First-principles data

Q: What does r2SCAN+rVV10 give for Fr₂CeI₄Br₂ (Imm2, orthorhombic)?
A: The cell volume per atom is 43.9 Å3/atom.

Task: estimate the r2SCAN result for Li₃Ga(BO₃)₂ (P1̄, triclinic).
Answer: ΔEf -2.43 eV per atom

Q: What does HSE06 give for Sr₂NI (R3̄m, rhombohedral)?
A: The calculated minimum direct band gap is 2.89 eV.

Q: What does r2SCAN+rVV10 give for K2MnVF6 (R-3)?
A: The cell volume per atom is 14.0 Å3/atom.

Task: estimate the r2SCAN result for CaCoGaSi (Cmcm, orthorhombic).
Answer: cell volume per atom 17.2 Å3/atom

Task: estimate the r2SCAN+rVV10 result for Pb(OH)Cl (C2/m, monoclinic).
Answer: cell volume per atom 17.3 Å3/atom
Measurements on Pb(OH)Cl (C2/m) find a volume of 17.49 Å³/atom (diffraction).

Task: estimate the DD-r2SCANH with spin-orbit coupling result for Sr₃(BO₃)₂ (R3̄c, rhombohedral).
Answer: calculated energy gap 8.15 eV

Q: What does r2SCAN give for AgCuSn₂ (P3̄m1, trigonal)?
A: The ΔEf is 0.05 eV per atom.

Q: What does r2SCAN give for SrTmPb (I4/mmm, tetragonal)?
A: The density is 7.56 g/cc, the formation energy ΔEcp relative to the most competing phases is 16 meV per atom and the DOS at EF is 0.32 per eV per atom.

Q: What does r2SCAN give for Zr₃O (P3̄1m, trigonal)?
A: The ΔEf is -1.47 eV per atom.

Q: What does PBEsol give for Cd₂SSe (P4̄m2, tetragonal) (+1% uniaxial strain along [001])?
A: The average electron effective mass is 0.08 m₀.

Q: What does AM05 give for InAlN₂ (P3m1, trigonal) (-0.8% biaxial strain in the (0001) plane)?
A: The cell volume per atom is 12.9 Å3/atom.

Task: estimate the PBE result for NaSr₂IO₆ (P2₁/c, monoclinic).
Answer: ΔEf -1.77 eV per atom

Task: estimate the GW (G₀W₀@PBE) result for 3C-SiC (F4̄3m, cubic) (-2% uniaxial strain along [110]).
Answer: calculated energy gap 2.01 eV
As measured, unstrained SiC (3C, F-43m) has a band gap of 2.36 eV (approximate).

Q: What does HSE06 give for Na₃AlP₂ (Ibam, orthorhombic)?
A: The calculated energy gap is 2.21 eV.

Task: estimate the r2SCAN+rVV10 result for RbTl₂BSe₃ (P1̄, triclinic).
Answer: cell volume per atom 28.6 Å3/atom

Task: estimate the r2SCAN+U result for RbKCoO₃ (Ama2, orthorhombic).
Answer: magnetic moment per atom 0.00 μ_B/atom

Task: estimate the r2SCAN+rVV10 result for LuPtTe (P4/nmm).
Answer: cell volume per atom 23.0 Å3/atom

Q: What does r2SCAN give for CsSc₅S₈ (C2/m, monoclinic)?
A: The density is 3.15 g/cc, the formation energy ΔEcp relative to the most competing phases is -5 meV per atom and the cohesive energy (E_coh) is 5.35 eV per atom.

Task: estimate the r2SCAN+rVV10 result for P₄Se₂S₂ (Cmc2₁, orthorhombic).
Answer: ΔEf -0.07 eV per atom

Q: What does r2SCAN+rVV10 give for BaSbO₂I (P4/nmm, tetragonal)?
A: The ΔEf is -1.88 eV per atom.

Q: What does r2SCAN give for BaCdBiF (P4/nmm, tetragonal)?
A: The density is 7.35 g/cc, the formation energy ΔEcp relative to the most competing phases is -26 meV per atom and the cohesive energy (E_coh) is 3.51 eV per atom.

Q: What does PBEsol give for Li₂SnN₂ (P3̄m1, trigonal)?
A: The lowest zone-center optical phonon frequency (negative if imaginary) is 252.9 cm-1.

Q: What does r2SCAN give for NaLuO₂ (R3̄m, rhombohedral)?
A: The cell volume per atom is 13.1 Å3/atom.